Calculated properties

r²SCAN+rVV10 run on film of PtP2(100) [Pa-3] on Te(10-10) [P3121] finished: work of separation = 0.827 J/m², shortest distance across = 2.54 Å, interface dipole = 0.793 eV
PET-OMAD-S+D3(BJ) (machine-learned potential) run on cadmium pyroniobate (Fd-3m, #227) finished: volume = 12.5 Å³/atom; vs experiment: volume = 12.67 Å³/atom (diffraction)
r2SCAN run on Ru1 Ti2 (I4/mmm, #139) finished: interband ε2 (0.5 eV) = 77, interband ε2 (0.75 eV) = 27, interband ε2 (1 eV) = 12, interband ε2 (1.25 eV) = 15, interband ε2 (1.5 eV) = 24, interband ε2 (2 eV) = 36
r²SCAN+U+rVV10 run on BaFe2I8 (C2/m) finished: electron density of states mass = 3.1 m_e, effective density of conduction states at 300 K = 1.3e+20 per cm³, distance to the next conduction band of its spin = 0.00 eV, hole mass = 2.0 m_e, hole density of states mass = 2.6 m_e, effective density of valence states at 300 K = 1e+20 per cm³